{"compound": "CrPd2", "space_group": "Immm", "method": "r2SCAN meta-GGA", "net magnetic moment μ [μ_B/atom]": 0.00}
{"compound": "Cu2MgSnSe4", "space_group": "I-42m", "method": "HSE06 hybrid DFT", "net magnetic moment μ [μ_B/atom]": 0.00}
{"compound": "Y2AgSe", "space_group": "Cmcm", "method": "r2SCAN meta-GGA", "net magnetic moment μ [μ_B/atom]": 0.00}
{"compound": "tetragonal Al3AuLa", "space_group": "#107", "method": "r2SCAN meta-GGA", "net magnetic moment μ [μ_B/atom]": 0.00}
{"compound": "monoclinic Ca6PSSb2", "space_group": "#14", "method": "r²SCAN+rVV10", "net magnetic moment μ [μ_B/atom]": 0.10}
{"compound": "tetragonal Br4FeRa", "space_group": "#98", "method": "r²SCAN+U+rVV10", "net magnetic moment μ [μ_B/atom]": 0.00}
{"compound": "β-NaO7P2Ti", "method": "r²SCAN+U", "net magnetic moment μ [μ_B/atom]": 0.09}
{"compound": "rhombohedral GeH3Rb", "space_group": "#160", "method": "r²SCAN+rVV10", "net magnetic moment μ [μ_B/atom]": 0.00}
{"compound": "ZnFe2S4", "space_group": "Ama2", "method": "HSE06 hybrid DFT", "net magnetic moment μ [μ_B/atom]": 0.00}
{"compound": "rhombohedral Ni2O6SbSc", "space_group": "#146", "method": "r²SCAN+U", "net magnetic moment μ [μ_B/atom]": 0.00}
{"compound": "tetragonal Mn5Ta4Y", "space_group": "#123", "method": "r2SCAN meta-GGA", "net magnetic moment μ [μ_B/atom]": 0.44}
{"compound": "Ti4S3O3", "space_group": "C2", "method": "BLYP", "net magnetic moment μ [μ_B/atom]": 0.07}
{"compound": "hübnerite (MnO4W)", "method": "mTASK", "remark": "not the ground state", "net magnetic moment μ [μ_B/atom]": 0.83}
{"compound": "orthorhombic Ca2Pt3Sn5", "space_group": "#62", "method": "r2SCAN meta-GGA", "net magnetic moment μ [μ_B/atom]": 0.00}
{"compound": "full-Heusler Co2MnSn", "system": "+3% biaxial strain in the (001) plane, other dimensions held", "method": "DFT (PBEsol)", "net magnetic moment μ [μ_B/atom]": 1.26, "experiment": "unstrained Co2MnSn (Fm-3m): saturation moment per atom = 1.258 μB (5 K, SQUID magnetometry)"}
{"compound": "orthorhombic Ba5Sb2Te", "space_group": "#62", "method": "r²SCAN+rVV10", "net magnetic moment μ [μ_B/atom]": 0.00}
{"compound": "cubic O12Pu3Rb4Sr", "space_group": "#229", "method": "r2SCAN meta-GGA", "net magnetic moment μ [μ_B/atom]": 0.30}
{"compound": "VSn4", "space_group": "I-42m", "system": "+1% uniaxial strain along [100]", "method": "r2SCAN meta-GGA", "net magnetic moment μ [μ_B/atom]": 0.00}
{"compound": "hexagonal KMnO9P3", "space_group": "#188", "method": "r²SCAN+U", "net magnetic moment μ [μ_B/atom]": 0.00}
{"compound": "tetragonal GeV5", "space_group": "#131", "method": "r²SCAN+rVV10", "remark": "the magnetic order is undecided", "net magnetic moment μ [μ_B/atom]": 0.03}
{"compound": "orthorhombic BCrNO", "space_group": "#26", "method": "r2SCAN meta-GGA", "net magnetic moment μ [μ_B/atom]": 0.00}
{"compound": "tetragonal CoRu2V3", "space_group": "#123", "method": "r2SCAN meta-GGA", "net magnetic moment μ [μ_B/atom]": 0.41}
{"compound": "orthorhombic GaO5PZn", "space_group": "#58", "method": "r2SCAN meta-GGA", "net magnetic moment μ [μ_B/atom]": 0.00}
{"compound": "NaSr5Ti4V2N12", "space_group": "P4mm", "method": "r2SCAN meta-GGA", "net magnetic moment μ [μ_B/atom]": 0.00}
{"compound": "monoclinic KS9", "space_group": "#5", "method": "DFT (PBEsol)", "net magnetic moment μ [μ_B/atom]": 0.00}
{"compound": "CaMnSnBr6", "space_group": "P-31c", "method": "r²SCAN+U+rVV10", "net magnetic moment μ [μ_B/atom]": 0.00}
{"compound": "orthorhombic Al4Y3", "space_group": "#71", "method": "r2SCAN meta-GGA", "net magnetic moment μ [μ_B/atom]": 0.14}
{"compound": "tetragonal InNp2Rh2", "space_group": "#127", "method": "DFT (PBEsol)", "net magnetic moment μ [μ_B/atom]": 1.36}
{"compound": "hexagonal Pt2Si3", "space_group": "#194", "method": "r2SCAN meta-GGA", "net magnetic moment μ [μ_B/atom]": 0.00}
{"compound": "orthorhombic GdIS", "space_group": "#59", "method": "r²SCAN+rVV10", "net magnetic moment μ [μ_B/atom]": 0.00}
{"compound": "trigonal C4Hf2TaV3", "space_group": "#164", "system": "on the lattice of Ti2TaV3C4", "method": "HSE06 hybrid DFT", "net magnetic moment μ [μ_B/atom]": 0.28}
{"compound": "monoclinic Nb16O80SbV15", "space_group": "#8", "method": "r2SCAN meta-GGA", "net magnetic moment μ [μ_B/atom]": 0.00}